Computed values

Cu₂CaSiSeS₃ (space group Cm)
functional: TASK
theoretical difference between the minimum direct gap and the fundamental gap with the TASK functional: 0.22 eV

ErNd₃Rb₄O₈ (space group R-3m)
functional: DFT-r2SCAN
convex hull distance ΔE_hull: 11 meV atom⁻¹
calculated density: 6.06 g/cm³

TaGaO₄ (space group Pna2₁), 600 K
functional: DFT-r2SCAN
κL along a: 2.0 W/m-K
κL along b: 2.8 W/m-K
lattice thermal conductivity along the c axis: 2.9 W/m-K

Ca3YNi8 (space group R3m)
functional: DFT-r2SCAN
plasma frequency ωp: 3.15 eV
rms electron group velocity at EF: 2.45 ×10⁵ m/s
λ × ρ0: 13.6 ×10⁻¹⁶ Ω m²
lowest free-carrier plasma energy: 3.14 eV
plasma frequency along the direction where it is highest: 3.15 eV
product of bulk resistivity and mean free path (ρ0λ) along the optimal axis: 13.4 ×10⁻¹⁶ Ω m²

V₂HfF₈ (space group C2/m)
functional: r2SCAN+U
hole effective mass along c: 2.6 m_e

ScCs₃Sb₂ (space group Ibam)
functional: r2SCAN+rVV10 shifted to the HSE06 gap
theoretical optical absorption onset relative to Eg: 0.31 eV
E_onset (direct absorption, α = 10/μm): 2.17 eV
α at 589 nm (direct transitions only): 7.3 per μm
theoretical maximum power conversion efficiency of a 0.5 μm thick solar cell from direct absorption: 22.7 %

MgSr₂As₂ (space group Cmc2₁)
functional: r2SCAN+rVV10 shifted to the HSE06 gap
refractive index along the a axis at 589 nm: 3.23
refractive index nb at 589 nm: 3.25
c-axis refractive index at 589 nm: 3.37

USc₃K₃S₈ (space group R-3m)
functional: r2SCAN+rVV10
EFG Vzz (K): -2.18 ×10²¹ V/m²
K quadrupolar asymmetry parameter ηQ: 0.56
magnitude of the K quadrupole coupling constant: 3.18 MHz
max. NQR freq. (K): 1.67 MHz
EFG Vzz (Sc): 0.62 ×10²¹ V/m²
Sc quadrupolar asymmetry parameter ηQ: 0.52

Y₃Al₅O₁₂(110)/ZnTe(110)
functional: r2SCAN+rVV10
minimum atom–atom distance between film and substrate: 1.92 Å

Al₂YLuO₆ (space group Pmn2₁), Cuᵢ center
functional: the study of a defect (r2SCAN, against HSE06's band edges)
ΔEf of the defect at midgap under optimal growth conditions for its formation: 6.34 eV
formation energy of interstitial Cu at mid-gap, referenced to elemental Cu: 6.34 eV

NaHF2 (space group I4/mcm), electrons
functional: r2SCAN with spin–orbit coupling
peak τ-scaled power factor σS²/τ at 300 K: 3.2 ×10¹⁰ W/(m K² s)
peak τ-scaled power factor σS²/τ at 600 K: 8.8 ×10¹⁰ W/(m K² s)
peak τ-scaled power factor σS²/τ at 900 K: 16 ×10¹⁰ W/(m K² s)

PaRbCs₂Se₄ (space group P2/m)
functional: r2SCAN+rVV10
mean on-site interatomic force constant (IFC) for Cs: 28 N/m
mean on-site interatomic force constant (IFC) for Rb: 46 N/m
mean on-site interatomic force constant (IFC) for Pa: 214 N/m
mean on-site interatomic force constant (IFC) for Se: 76 N/m

Ag₂Pt₅V (space group I4/mmm)
functional: PET-OMat-S (machine-learned potential)
volume: 15.8 A^3/atom

YPd2Si2 (space group I4/mmm)
functional: DFT-r2SCAN
elastic compliance sum S11 + S12 at 0 K: 6.45 1/TPa
elastic compliance constant s13 at T = 0 K: -3.42 1/TPa
elastic compliance constant s33 at T = 0 K: 8.10 1/TPa

VPd2Al (space group Fm-3m), on the lattice of VNi2Al
functional: DFT-PBEsol
theoretical energy gap: 0.00 eV

CsSmGeSe4 (space group P212121)
functional: BEEF-vdW
remark: 4f levels left out
theoretical energy gap: 1.71 eV
expt.: band gap = 2.2 eV (orthorhombic)

SrCeAg2F8 (space group Pmmm)
functional: DFT-HSE06
theoretical lowest direct bandgap: 1.67 eV
theoretical electronic band gap Eg with SOC included: 1.51 eV
theoretical smallest same-k valence-to-conduction gap with SOC: 1.51 eV

Mg₇Eu₆H₂₆ (space group C2/m)
functional: DFT-r2SCAN
Eu 5d orbital occupancy per atom: 1.5
europium 5d band centre (filled states only, valence band top at zero): -4.70 eV
Eu 4f orbital occupancy per atom: 6.9
europium 4f band centre (filled states only, valence band top at zero): -0.24 eV
H 1s orbital occupancy per atom: 1.4
hydrogen 1s band centre (filled states only, valence band top at zero): -4.83 eV

Im-3m Nb(110) on F-43m InSb(110)
functional: r2SCAN+rVV10
minimum atom–atom distance between film and substrate: 2.81 Å
interface dipole: 0.695 eV

BiAlPd₂Hf₂ (space group I-42d), holes
functional: HSE06 with spin–orbit coupling
peak τ-scaled power factor σS²/τ at 300 K: 17 ×10¹⁰ W/(m K² s)
peak τ-scaled power factor σS²/τ at 600 K: 39 ×10¹⁰ W/(m K² s)
peak τ-scaled power factor σS²/τ at 900 K: 55 ×10¹⁰ W/(m K² s)

orthorhombic MgGeN2 (space group Pna21)
functional: DFT-HSE06
theoretical energy gap: 4.18 eV
expt.: MgGeN2 (Pna21): band gap = 4.28 eV (film, optical transmittance)

SnF₃ (space group Fm-3m)
functional: DFT-r2SCAN
convex hull distance ΔE_hull: 36 meV atom⁻¹
atomization energy per atom: 4.04 eV per atom
calculated density: 3.54 g/cm³
heat of formation with spin-orbit effects included: -2.560 eV per atom

bazirite (ZrBaSi₃O₉), electrons as charge carriers
functional: r2SCAN with spin–orbit coupling
peak τ-scaled power factor σS²/τ at 300 K: 16 ×10¹⁰ W/(m K² s)
peak τ-scaled power factor σS²/τ at 600 K: 24 ×10¹⁰ W/(m K² s)
peak τ-scaled power factor σS²/τ at 900 K: 27 ×10¹⁰ W/(m K² s)

Al₇Ni₃Pt₂Ir₂ (space group P4/mmm)
functional: MS-PBEl
density of states N(E) averaged over approximately EF ± 0.4 eV: 0.330 states/eV per atom

BeP₂ (space group P4₁2₁2), holes
functional: HSE06 with spin–orbit coupling
Seebeck coefficient at 600 K and a carrier concentration of 1e+18 cm⁻³: 633 μV/K
Seebeck coefficient at 600 K and a carrier concentration of 1e+19 cm⁻³: 435 μV/K
Seebeck coefficient at 600 K and a carrier concentration of 1e+20 cm⁻³: 245 μV/K
Seebeck coefficient at 600 K and a carrier concentration of 1e+21 cm⁻³: 101 μV/K

sudovikovite (PtSe₂), (0001) surface plane, Se termination above Pt
functional: r2SCAN+rVV10
cleavage energy: 25.1 meV/Å²
mean tensile surface stress (τ11 + τ22)/2: 0.8 N/m

NbW3Te6Se2 (space group Pmm2)
functional: r2SCAN+rVV10
unscreened Drude plasma frequency ħω_p: 1.44 eV
minimum Drude plasma frequency over polarization directions: 0.46 eV
lowest bulk plasmon energy: 19.87 eV
solar absorptance αs (opaque): 63 %
luminous transmittance of a 10 nm thick film: 30 %
width of the photon-energy range with hyperbolic dispersion: 0.01 eV

InB₃O₆ (space group Ibam)
functional: DFT-r2SCAN
calculated density: 4.37 g/cm³
decomposition energy (negative if stable): 91 meV atom⁻¹
atomization energy per atom: 6.13 eV per atom

Nb₁₀BaSiO₁₉ (space group P6₃)
functional: DFT-r2SCAN
convex hull distance ΔE_hull: 0.0 meV atom⁻¹
atomization energy per atom: 6.81 eV per atom
calculated density: 6.11 g/cm³

YLi₂PO (space group P4/mmm)
functional: DFT-r2SCAN
energy spacing of the two uppermost valence bands: 0.00 eV

BaCoNbO5 (space group C2/c)
functional: r2SCAN+U
splitting between the top valence band and the next same-spin band: 0.00 eV

Si₃Ge(110) [diamond structure (100)]/ZnSiAs₂(100), coincidence cell 3
functional: r2SCAN+rVV10
reversible work per unit area to separate the interface into two free surfaces: 2.85 J m⁻²
d_min across the interface: 2.32 Å